compound; symmetry; system; method; remark; result; experimental value
Cr1 Fe4 Pt1; F-43m; -; r²SCAN; -; "zz component of the Cr electric-field-gradient tensor in its principal axis system 0.00 ×10²¹ V/m²; zz component of the Fe electric-field-gradient tensor in its principal axis system -9.62 ×10²¹ V/m²; EFG asymmetry parameter η at the Fe site 0.00; zz component of the Pt electric-field-gradient tensor in its principal axis system 0.00 ×10²¹ V/m²"; -
Cs1 O8 Ru1 S2; C2/m; -; r²SCAN; -; "O 2p PDOS per atom integrated over occupied states 4.9; occupied O 2p band centre relative to the VBM -5.09 eV"; -
Hf3AlN(001)/ScAlN2(100) [wurtzite (11-20)] stack; -; -; r2SCAN+rVV10 with HSE06 band edges; this method failed a lab check: a barrier's change between two metals on one substrate; "electron barrier height 1.43 eV; hole barrier height 2.78 eV"; -
Mg3ZrTa2Zn3Sn3; P-1; -; GGA-PBEsol; -; "DOS within ~0.4 eV of EF 0.530 states/eV per atom; VRH shear modulus G 52.16 GPa; isotropic Young's modulus in the Voigt–Reuss–Hill (VRH) scheme 132.6 GPa; highest phonon frequency at q = 0 for the cell used in the calculation 319.9 1/cm; E_mix (ref. MgZrZnSn and MgTaZnSn, both Pmmm) -0.804 meV/atom; νH 0.271"; -
rhombohedral Bi; -; -; HSE06+D3, on the crystal relaxed again in that; relaxed again to a volume 8% smaller than its ground state's; bulk modulus B0 46 GPa; bulk modulus 34.23 GPa (single crystal, 4.2 K, from ultrasonic pulse-echo elastic constants)
MnSiO3 clinopyroxene; -; -; r2SCAN+U; -; energy separation to the next valence band of the same spin 0.00 eV; -
Ba1 Eu1 Ga4 O8; Imm2; -; r²SCAN; -; "Drude plasma frequency 1.13 eV; vF,rms 1.47 ×10⁵ m/s; λ × ρ0 170 ×10⁻¹⁶ Ω m²; ωp,min 1.06 eV; plasma frequency along the direction where it is highest 1.17 eV; resistivity × MFP along the best axis 164 ×10⁻¹⁶ Ω m²"; -
Er1 In3 Sc2 Se6; C2/m; -; r2SCAN+rVV10; -; formation energy -1.40 eV atom⁻¹; -
Pt1 Ru1; R-3m; -; r²SCAN; -; "Ru 4d PDOS per atom integrated over occupied states 7.1; ruthenium 4d band centre (filled states only, Fermi level at zero) -3.22 eV; Pt 5d PDOS per atom integrated over occupied states 8.9; platinum 5d band centre (filled states only, Fermi level at zero) -3.71 eV"; -
ZrTiPd; P4/nmm; -1.6% biaxial strain in the (001) plane; PBEsol+SOC; -; DOS within ~0.2 eV of EF 0.975 states/eV per atom; -
Co3 Fe3 Ni2; P4mm; -; r²SCAN; -; "shear modulus of elasticity 95 GPa; E-modulus 246 GPa"; -
Ca2 Cu1 Fe1 O3 S1; P4/nmm; -; r2SCAN shifted to the HSE06 gap; -; "static index of refraction (electronic only) 2.28; high-frequency dielectric constant 5.20; RI at 589 nm 2.40; birefringence in the long-wavelength limit 0.097; double refraction for 589 nm light 0.136; direct optical absorption onset E_onset at 1 μm⁻¹ 2.78 eV"; -